We ran r²SCAN on CdGaAlS4 [I-4, tetragonal] and found that its r2SCAN gap without the coupling is 3.14 eV. We ran r²SCAN on Na3Pb2PaTe6 [C2/m] and found that its r2SCAN gap without the coupling is 1.14 eV. We ran r²SCAN on Ra2SrSc2O6 [I4/mmm] and found that its r2SCAN gap without the coupling is 3.03 eV. We ran r²SCAN on PbBiO2(NO3) [Cm, monoclinic] and found that its r2SCAN gap without the coupling is 2.37 eV. We ran r²SCAN on Y6CrO12 [R-3] and found that its r2SCAN gap without the coupling is 0.95 eV. We ran r²SCAN on Na3Ca2TaS6 [C2/m, monoclinic] and found that its r2SCAN gap without the coupling is 1.84 eV. When Th3Sb4 [I-43d] is calculated with r²SCAN, the r2SCAN gap without the coupling is 0.25 eV. We ran r²SCAN on C6H18O8P2Zn [C2/c, monoclinic] and found that its r2SCAN gap without the coupling is 6.06 eV. We ran r²SCAN on rock-salt lutetium nitride and found that its r2SCAN gap without the coupling is 0.20 eV. Experiment gives it a band gap of 1.6 eV (rock-salt). When Cs2CdSnSe4 [I-42m, tetragonal] is calculated with r²SCAN, the r2SCAN gap without the coupling is 2.20 eV. When PbVOF5 [Pbcm, orthorhombic] is calculated with r²SCAN, the r2SCAN gap without the coupling is 2.35 eV. When Rb2UO2Cl4 [C2/m] is calculated with r²SCAN, the r2SCAN gap without the coupling is 2.48 eV. When FrCl3 [Pnma, orthorhombic] is calculated with r²SCAN, the r2SCAN gap without the coupling is 2.80 eV. When Ac(SeO4)Cl [C2/m] is calculated with r²SCAN, the r2SCAN gap without the coupling is 3.97 eV. When ordered CdSe0.25S0.75 [Pmn21, orthorhombic] is calculated with r²SCAN, the r2SCAN gap without the coupling is 1.52 eV. We ran r²SCAN on CaMg2Al6O12 [P-6, hexagonal] and found that its r2SCAN gap without the coupling is 3.87 eV. When Ba3In2TeO9 [P-3m1, trigonal] is calculated with r²SCAN, the r2SCAN gap without the coupling is 0.92 eV. We ran r²SCAN on C12H15ClO3 [P21] and found that its r2SCAN gap without the coupling is 4.20 eV. When Lu2Br3 [C2/m] is calculated with r²SCAN, the r2SCAN gap without the coupling is 0.91 eV. We ran r²SCAN on potassium metatitanate [Cmcm, orthorhombic] and found that its r2SCAN gap without the coupling is 3.98 eV. When CsPb [I41/acd, tetragonal] is calculated with r²SCAN, the r2SCAN gap without the coupling is 0.73 eV. We ran r²SCAN on Rb2HfBr4Cl2 [C2/m, monoclinic] and found that its r2SCAN gap without the coupling is 3.60 eV. When strontium zinc oxide [Pna21, orthorhombic] is calculated with r²SCAN, the r2SCAN gap without the coupling is 2.50 eV. When SrZnO2 (Pnma) is measured, the band gap is 3.95 eV (nanostructure, optical absorption edge). We ran r²SCAN on K6MoP4 [P63mc, hexagonal] and found that its r2SCAN gap without the coupling is 1.14 eV. When C2H7ClN4O4S [P-1, triclinic] is calculated with r²SCAN, the r2SCAN gap without the coupling is 3.58 eV. When CsAgCdBr4 [P21/m, monoclinic] is calculated with r²SCAN, the r2SCAN gap without the coupling is 2.58 eV. We ran r²SCAN on C12H9BrN2O2S [P-1, triclinic] and found that its r2SCAN gap without the coupling is 2.72 eV. When Cs2SeF6 [P-3m1, trigonal] is calculated with r²SCAN, the r2SCAN gap without the coupling is 4.51 eV. We ran r²SCAN on C5H8S2 [P21/c] and found that its r2SCAN gap without the coupling is 3.84 eV. We ran r²SCAN on K2NbOF5 [I4] and found that its r2SCAN gap without the coupling is 5.20 eV. We ran r²SCAN on C14H14ClN3O [P-1, triclinic] and found that its r2SCAN gap without the coupling is 3.72 eV. When BaGa2TiO6 [C2/c] is calculated with r²SCAN, the r2SCAN gap without the coupling is 3.63 eV.